First-principles data

Crystal  Space group  Method  Remark  Pugh's ratio B/G  Speed of sound (longitudinal) [km s⁻¹]  S-wave velocity V$_S$ [km s⁻¹]  Average speed of sound [km s⁻¹]  T$_{Debye}$ [K]  Minimum lattice thermal conductivity κ$_{min}$ [W/mK]  lab value
Cs2VF6  Immm  r2SCAN+U  -  3.60  2.50  1.12  1.27  139  0.36  -
Fe$_3$Pt  R-3m  DFT (r2SCAN)  metallic, and in good metals electrons carry most of the heat  2.79  5.04  2.48  2.79  352  1.0  -
Y$_2$Ga$_8$Al  P4/mmm  DFT (r2SCAN)  metallic, and in good metals electrons carry most of the heat  2.43  4.26  2.20  2.46  273  0.67  -
millerite (NiS)  -  DFT (r2SCAN)  metallic, and in good metals electrons carry most of the heat  1.21  5.48  3.44  3.79  469  1.2  NiS (phase not stated): Debye temperature 287 K (calorimetric, from heat capacity near 40 K, apparently counted per formula unit rather than per atom)
BiSbS$_3$  Pnma  r2SCAN+rVV10  -  1.79  3.24  1.84  2.04  208  0.45  -
Y3Ni  Pnma  DFT (r2SCAN)  metallic, and in good metals electrons carry most of the heat  2.62  3.93  1.98  2.22  221  0.49  Debye temperature 219 K (cementite Fe3C-type orthorhombic, ceramic, calorimetric, low-temperature heat capacity fit)
LiYGa4  P-6m2  DFT (r2SCAN)  metallic, and in good metals electrons carry most of the heat  1.24  5.02  3.13  3.45  389  0.90  -
Hf$_2$Al$_3$Si$_2$  C2/m  DFT (r2SCAN)  metallic, and in good metals electrons carry most of the heat  1.99  5.51  3.02  3.37  395  1.0  -
BaZrGe$_3$O$_9$  P-6c2  DFT (r2SCAN)  -  2.41  5.77  2.98  3.34  397  1.0  -
Sc$_2$PtAu  P4/mmm  DFT (r2SCAN)  metallic, and in good metals electrons carry most of the heat  3.10  4.18  1.98  2.23  251  0.65  -
Sc4GeSiC  Cmcm  DFT (r2SCAN)  metallic, and in good metals electrons carry most of the heat  1.44  7.18  4.31  4.77  533  1.2  -
SrIrAgGe  P4/nmm  DFT (r2SCAN)  metallic, and in good metals electrons carry most of the heat  2.69  3.32  1.65  1.86  194  0.46  -